First-principles data

[GW (G0W0@PBE)] Na₂O (space group Fm3̄m), -3% uniaxial deformation along [001]: calculated minimum direct band gap = 3.744 eV
[DFT (PBEsol)] Sr₂Zn₃ (space group Immm): V/N = 25.1 A^3/atom
[DFT (PBEsol)] NaSbF₆ (space group Fm3̄m): V/N = 18.6 A^3/atom [experiment: volume = 17.13 Å³/atom (diffraction)]
[r2SCAN+rVV10] Sr5Sn3 (space group I4/mcm): magnetic moment per atom = 0.00 μB/atom
[hybrid DFT (HSE06)] CaGeN₂ (space group Pna2₁): calculated minimum direct band gap = 4.24 eV
[PBEsol with the coupling to phonons] Pd₂AgHg (space group I4/mmm): electronic heat capacity coefficient γ_el = 2.58 mJ/(mol K²)
[r2SCAN+rVV10] CsSbClF₃ (space group I4̄2m): magnetic moment per atom = 0.00 μB/atom
[r2SCAN+U] BaLaFeTiO₆ (space group F4̄3m): largest local moment = 3.99 μ_B, volume magnetization μ_0M = 0.00 T, energetic preference for ferromagnetism over the lowest-lying alternative ordering = -20 meV per magnetic atom
[a test of r2SCAN+U's magnetic order (no splitting calculated)] Mo2O5 (space group P21/m): HSE06 mean altermagnetic band splitting = 0.000 eV
[DFT (r2SCAN)] NbCo2Ga (space group P4/mmm): phonon-limited in-plane resistivity ρ_ab at room temperature = 16.44 μΩ-cm, phonon-limited electrical resistivity ρ_c at room temperature = 14.74 μΩ-cm, electron-phonon interaction constant lambda = 0.720, electron mean free path λ (300 K) = 8.216 nm
[PBEsol+D3(BJ)] SnGeO₄ (space group I4₁md): calculated E_g = 0.57 eV
[r2SCAN+rVV10] CsAu₂Cd₂ (space group I4/mmm): calculated E_g = 0.00 eV
[hybrid DFT (HSE06)] CdZn(OH)₄ (space group Pc): calculated minimum direct band gap = 3.73 eV
[PET-OMat-S (machine-learned potential)] MnZnO₂ (space group Pmc2₁): lowest zone-centre optic mode frequency (negative when imaginary) = 87.68 cm^-1
[r2SCAN+U] MnPO₃ (space group P3̄1m): density = 3.61 g/cc
[r2SCAN+D4] WO2I2 (space group Imm2): heat of formation = -1.36 eV per atom